First-principles data

BaMgCo4P4 (P4/mmm) by r²SCAN+rVV10 (remark: the magnetic order is undecided) → highest magnetic moment on any atom 0.56 μ_B, saturation magnetisation μ_0M_s 0.00 T, absolute value of the spin polarization at EF 0.00 %, magnetic energy difference ΔE = E_other − EFM (lowest-energy other order) -2 meV per magnetic atom
Sr3W5N12 (Ia-3d) by r²SCAN with spin–orbit coupling → r2SCAN+SOC band gap 1.14 eV
Ga4As3Bi (Amm2), Pm ordered phase by DFT-PBEsol → density of states within about 0.4 eV of the Fermi energy 0.061 states/eV per atom, energy relative to the Amm2 ordering 0.000 meV per atom
ZrFe5P3 (Pnma), (100) surface, ending in Fe over P and, on the other side, ending in 2 Fe over Fe by DFT-r2SCAN → average surface energy 1.92 J/m^2, average tensile surface stress (τ11 + τ22)/2 0.3 N/m
Sn3GeO5 (P21) by DFT-r2SCAN (remark: signs depend on the cell's orientation) → d14 -16.9 pC/N, d16 4.8 pC/N, d21 3.8 pC/N, d22 -3.5 pC/N, d23 1.3 pC/N, d25 0.4 pC/N
double perovskite Sr2SmSbO6 by DFT-r2SCAN → energy offset between the first and second valence bands 0.00 eV
(101) Ba2SrIn2O6 surface (I4/mmm), InO termination above O by DFT-r2SCAN → energy separation of unfilled surface states below the conduction-band bottom 0.11 eV, mean of the two principal surface stresses (tension positive) 1.6 N/m
PbFCl-type LaSeF by DFT (LDA) → harmonic mean of the directional hole effective masses 0.443 m_0, arithmetic mean of the Voigt and Reuss shear moduli 46.00 GPa, Young's modulus E in the Hill approximation 119.5 GPa, elastic constant C11 158.6 GPa, elastic constant C12 68.84 GPa
SrMg2Sb2 (P-3m1), H_i, at the chemical potential limit most favorable to the defect by r²SCAN+rVV10 with HSE06 band edges → E_form (EF at midgap) 1.47 eV
C22H12N2O2S (P-1) by DFT-HSE06 → theoretical direct gap Eg^dir 1.58 eV, theoretical band gap including spin-orbit coupling 1.58 eV
La2Pt3CuSi4 (P-4m2) by DFT-r2SCAN → theoretical energy band gap 0.00 eV
ScNi2As2 (P4/nmm) by DFT-r2SCAN → cell volume per atom 15.0 Å3/atom
ZrGa7 (Fm-3m) by HSEsol (remark: doubtful) → density of states within about 0.2 eV of the Fermi energy 0.435 states/eV per atom
6R-PbI2, electrons by HSE06 with spin–orbit coupling → Seebeck coefficient at 600 K and a carrier concentration of 1e+18 cm⁻³ -543 uV/K, Seebeck coefficient at 600 K and a carrier concentration of 1e+19 cm⁻³ -346 uV/K, Seebeck coefficient at 600 K and a carrier concentration of 1e+20 cm⁻³ -163 uV/K, Seebeck coefficient at 600 K and a carrier concentration of 1e+21 cm⁻³ -34 uV/K
TeO2 (Pmc21) by r²SCAN+rVV10 → formation energy per atom -1.08 eV/atom; vs observed: TeO2 (P41212): formation enthalpy -322.4 kJ/mol (298 K)
AgCd2GaTe4 (I-42m) by r²SCAN+rVV10 → theoretical energy band gap 0.96 eV
TaNbSi4 (Cm) by DFT-PBEsol → theoretical energy band gap 0.00 eV
C4H8N2NiO6 (P21/c) by r²SCAN+U+rVV10 → cell volume per atom 10.1 Å3/atom; vs observed: volume 10.49 Å³/atom (233 K, diffraction)
SrAl2Ge2O8 (P-3) by r²SCAN+U ΔSCF, scaled to measurement → est. first 4f-to-5d transition energy of Ce(III) in absorption 4.13 eV
ScAlSi2 (I-4m2) by DFT-r2SCAN → Al–Si nearest-neighbor distance 2.68 Å, Sc–Si nearest-neighbor distance 2.68 Å
reidite (ZrSiO4) (I41/a), interstitial O by r²SCAN with HSE06 band edges → ZPL (e⁻ capture at q = +1) 4.78 eV, structural relaxation energy after a defect of charge +1 captures an electron 1.16 eV, mean phonon energy ħω for electron capture at q = +1 74 meV, lower-bound estimate of the Huang–Rhys parameter S for electron trapping in charge state +1 15.7, classical nonradiative multiphonon (NMP) barrier for electron capture in charge state +1 2.83 eV, free-to-bound emission peak (radiative electron capture, initial q = +1) 3.62 eV
Ca5Ga2Sn5 (C2/m) by DFT-r2SCAN → average QTAIM charge of Ca 1.35 e, average QTAIM charge of Ga -0.50 e, average QTAIM charge of Sn -1.15 e
BaSr2F6 (I4/mmm), Y_Sr, at the chemical potential limit most favorable to the defect by r²SCAN with HSE06 band edges → E_f(q = +1, EF = E_VBM) -7.01 eV
ScNbPt2Sn2 (Pmn21), electrons by r²SCAN with spin–orbit coupling (remark: The undoped crystal's own electrons and holes change the coefficient by 10 μV/K or more up to 10¹⁸ per cm³ at 600 K and up to 10¹⁹ at 900 K, and the second set's often at heavier doping and lower temperature too. Those values hang on the gap, and on giving electrons and holes the same relaxation time. HSE06 gives these bands a gap of 0.88 eV) → Seebeck coefficient at 900 K and a carrier concentration of 1e+18 cm⁻³ -73 uV/K, Seebeck coefficient at 900 K and a carrier concentration of 1e+19 cm⁻³ -279 uV/K, Seebeck coefficient at 900 K and a carrier concentration of 1e+20 cm⁻³ -300 uV/K, Seebeck coefficient at 900 K and a carrier concentration of 1e+21 cm⁻³ -136 uV/K